L12 Fe<sub>3</sub>Ga (Pm-3m, #221); r²SCAN; mean atomic volume 12.1 Å^3/atom [experiment: volume = 12.45 Å³/atom (diffraction)]
YScSb (I4/mmm); PET-OMat-S (machine-learned potential); mean atomic volume 25.8 Å^3/atom